Simulation summary

Q: What does DFT (r2SCAN) give for BaBiO2Cl (Cmcm)?
A: The ion-clamped dielectric constant (r²SCAN) is 3.94.

Q: What does DFT-PBEsol give for AlB2-type VB2 (P6/mmm)?
A: The cell volume per atom is 7.7 Å^3/atom.
As measured, it has a volume of 7.93 Å³/atom (295 K, diffraction).

Q: What does PBE+rVV10L give for Os (P6_3/mmc) (remark: doubtful)?
A: The Fermi velocity averaged over the Fermi surface is 7.756 10⁵ m/s.

Q: What does PET-OMAD-S (machine-learned potential) give for Ba (Im-3m)?
A: The cell volume per atom is 57.9 Å^3/atom.
Experiment gives it a volume of 62.50 Å³/atom (5 K, diffraction).

Q: What does r²SCANh give for NaLa3HgO6 (R-3c)?
A: The calculated smallest valence-to-conduction band separation at the same k-point is 3.96 eV, the calculated band gap in the presence of spin-orbit coupling is 3.59 eV, the density is 7.30 g/cm³ and the formation energy with respect to competing phases is 148 meV per atom.

Q: What does DFT-PBE give for Y2CoGe2 (C2/m)?
A: The density is 6.38 g/cm³, the formation energy with respect to competing phases is 0 meV per atom, the cohesion energy is 4.94 eV atom⁻¹ and the D(E_F) is 0.63 per eV per atom.

Task: estimate the DFT-PBEsol result for InAl2As3 (P3m1).
Answer: lowest zone-center optical phonon frequency (negative if imaginary) 46.59 1/cm, average lattice thermal conductivity at 300 K 21.03 W/m·K, κ_L (⊥ c, 300 K) 24.91 W/m·K, c-axis κ_lat at 300 K 13.27 W/m·K and lattice thermal conductivity (κ_xx + κ_yy + κ_zz)/3 at 300 K with one isotope per element 21.05 W/m·K

Task: estimate the PBE+D3(BJ) result for an ultrathin sheet of TiPI (P3m1) (3 layers).
Answer: energy of cleavage 0.69 J/m^2

Task: estimate the HSE06@PBE result for KTaO3 (Pm-3m) (+2% biaxial strain in the (001) plane).
Answer: calculated direct band gap 4.444 eV
In the lab, unstrained KTaO3 (Pm-3m) shows a smallest direct gap of 4.15 eV (295 K, spectroscopic ellipsometry).

Q: What does rev-vdW-DF2 give for LiBrO4 (Cmcm)?
A: The density is 3.29 g/cm³.

Q: What does DFT (r2SCAN) give for Zr2Ni3Rh3 (Pmmm)?
A: The largest site-resolved magnetic moment is 0.55 μ_B, the magnetization is 0.19 T, the magnitude of the spin polarization at the Fermi level is 44 % and the FM stabilisation energy against the most favourable competing order is 50 meV per magnetic atom.

Q: What does hybrid DFT (HSE06) give for MgGeN2 (P3m1) (-1.5% biaxial strain in the (0001) plane)?
A: The calculated band gap is 1.60 eV.
In the lab, MgGeN2 (Pna21) shows a band gap of 4.28 eV (film, optical transmittance).